## tetragonal Cu2GaAlTe4 (space group I-42m, tetragonal)
HSE06 results
calculated E_gap: 1.05 eV
measured: Cu2GaAlTe4 (alloy, I-42d): band gap 1.45 eV (nanostructure)

## tetragonal NaAlTe2 (space group I-42d, tetragonal)
DD-RSH-CAM with spin-orbit coupling results
calculated E_gap: 3.67 eV

## hexagonal PbHfF6 (space group P-6, hexagonal)
HSE06 results
calculated E_gap: 6.18 eV

## KLi2P (space group Pmmn)
HSE06 results
calculated E_gap: 1.69 eV